| compound | space group | system | experiment | theory | remark | result |
|---|---|---|---|---|---|---|
| body-centered cubic metallic silver | - | +3.6% strain along [001], no Poisson relaxation | - | OFR2 | - | density of states N(E) averaged over approximately EF ± 0.2 eV 0.282 states/eV per atom; mean Fermi speed 13.81 10⁵ m/s; strain-induced change in total energy 3.467 meV/atom; uniaxial stress (tension positive) 2.704 GPa |
| Mg4RhPd2Au | R-3m | +2% uniaxial strain along [0001] | - | DFT-PBEsol | - | density of states N(E) averaged over approximately EF ± 0.2 eV 0.423 states/eV per atom; strain-induced change in total energy 3.050 meV/atom; uniaxial stress (tension positive) 3.078 GPa |
| MgCoNi2C | P4/mmm, no. 123 | - | - | AM05 | - | density of states N(E) averaged over approximately EF ± 0.2 eV 0.692 states/eV per atom |
| AgNiCu2 | Pmm2, no. 25 | - | - | DFT-PBEsol | - | density of states N(E) averaged over approximately EF ± 0.2 eV 0.505 states/eV per atom; mean Fermi speed 4.881 10⁵ m/s; isotropic shear modulus μ (Hill approximation) 45.78 GPa; VRH Young's modulus 125.6 GPa; unscreened plasma energy averaged over polarisation directions 5.649 eV; mean ρ0 × λ over crystal directions 9.670 10⁻¹⁶ Ω m² |
| NbIr | - | (001) thin film, roughly 10 Å in thickness, outermost Nb sites occupied by V | - | DFT-PBEsol | - | density of states N(E) averaged over approximately EF ± 0.2 eV 1.063 states/eV per atom |
| ZrC2 | P6/mmm, no. 191 | cell parameters taken from ZrB2 | - | AM05 | - | density of states N(E) averaged over approximately EF ± 0.2 eV 0.310 states/eV per atom; mean Fermi speed 8.319 10⁵ m/s |
| ordered SrGa1.5Al2.5 | P-4m2, no. 115 | - | - | DFT (r2SCAN) | - | density of states N(E) averaged over approximately EF ± 0.2 eV 0.208 states/eV per atom |
| Y2Fe4Si3Ge | Amm2, no. 38 | +2.4% equibiaxial strain in (001) | - | hybrid DFT (HSE06) | - | density of states N(E) averaged over approximately EF ± 0.2 eV 0.351 states/eV per atom; strain-induced change in total energy 18.14 meV/atom; average in-plane stress (tensile positive) 8.001 GPa |
| AgErS2 | R-3m, no. 166 | - | - | DFT-PBEsol | - | density of states N(E) averaged over approximately EF ± 0.2 eV 1.502 states/eV per atom; mean Fermi speed 0.623 10⁵ m/s; spin polarization around the Fermi energy -85.56 %; maximum atom-resolved spin moment 2.656 μB |
| K2TiN2 | P-3m1, no. 164 | -1.2% equibiaxial strain in (0001) | - | MS-PBEl | - | density of states N(E) averaged over approximately EF ± 0.2 eV 0.447 states/eV per atom |
| Hf5MoRu4 | P4/mmm, no. 123 | - | - | vdW-DF-cx | - | density of states N(E) averaged over approximately EF ± 0.2 eV 0.464 states/eV per atom |
| NbGaO2 | R-3m, no. 166 | - | - | DFT (r2SCAN) | - | density of states N(E) averaged over approximately EF ± 0.2 eV 0.357 states/eV per atom; mean Fermi speed 5.614 10⁵ m/s |
| NpGa2 | Fd-3m, no. 227 | - | NpGa2 (P6/mmm): ordered moment 2.39 μB (for Np, Mössbauer spectroscopy and magnetization) | PBEsol+SOC | - | density of states N(E) averaged over approximately EF ± 0.2 eV 1.772 states/eV per atom; maximum atom-resolved spin moment 3.446 μB; maximum absolute local orbital moment 2.690 μB |
| InGa2Sb3(110) slab | C2221, no. 20 | thickness t = 12.0 Å | - | r²SCAN-L | - | density of states N(E) averaged over approximately EF ± 0.2 eV 0.403 states/eV per atom |
| AlSe | P63/mmc | - | - | rev-vdW-DF2 | - | density of states N(E) averaged over approximately EF ± 0.2 eV 0.437 states/eV per atom; mean Fermi speed 5.366 10⁵ m/s; energy relative to the R3m phase 382.7 meV/atom |
| Ti4Mo3(100) slab | C2/m, no. 12 | thickness t = 9.5 Å | - | DFT-PBEsol | - | density of states N(E) averaged over approximately EF ± 0.2 eV 1.301 states/eV per atom |
| rock-salt TiN | Fm-3m | +0.5% biaxial strain in the (001) plane | unstrained TiN (Fm-3m): plasma energy 7 eV | DFT (r2SCAN) | - | density of states N(E) averaged over approximately EF ± 0.2 eV 0.410 states/eV per atom; mean Fermi speed 7.230 10⁵ m/s; unscreened plasma energy averaged over polarisation directions 7.790 eV; in-plane Drude plasma frequency 7.764 eV; c-axis Drude plasma frequency 7.841 eV; mean ρ0 × λ over crystal directions 6.072 10⁻¹⁶ Ω m² |
| RbMnP | P4/nmm | - | ordered moment 3.87 μB (powder, for Mn, 12.5 K, neutron diffraction) | hybrid DFT (HSE06) | - | density of states N(E) averaged over approximately EF ± 0.2 eV 0.449 states/eV per atom; spin polarization around the Fermi energy 16.09 %; maximum atom-resolved spin moment 3.644 μB |
| NbWTi2Si4 | Pmm2 | - | - | DFT (LDA) | - | density of states N(E) averaged over approximately EF ± 0.2 eV 0.546 states/eV per atom |
| W2VS3Se3 | Cm, no. 8 | - | - | BEEF-vdW | - | density of states N(E) averaged over approximately EF ± 0.2 eV 0.414 states/eV per atom |
| titanium nickelide | R-3m, no. 166 | - | - | DFT-PBEsol | doubtful: it relaxed to a cell whose proportions differ from the given one's by over 8% | density of states N(E) averaged over approximately EF ± 0.2 eV 1.196 states/eV per atom; mean Fermi speed 2.744 10⁵ m/s; energy relative to the P4/nmm phase 211.7 meV/atom |
| CoSn4 | P4/nbm | - | - | DFT (LDA) | - | density of states N(E) averaged over approximately EF ± 0.2 eV 0.442 states/eV per atom |
| Mg2ScAg | P4mm | on the lattice of Mg2ScCu | - | SCAN+rVV10 | - | density of states N(E) averaged over approximately EF ± 0.2 eV 0.510 states/eV per atom; mean Fermi speed 6.173 10⁵ m/s |
| VNi2Ag | P4/mmm, no. 123 | cell parameters taken from VPd2Ag | - | hybrid DFT (HSE06) | - | density of states N(E) averaged over approximately EF ± 0.2 eV 0.720 states/eV per atom; mean Fermi speed 4.079 10⁵ m/s |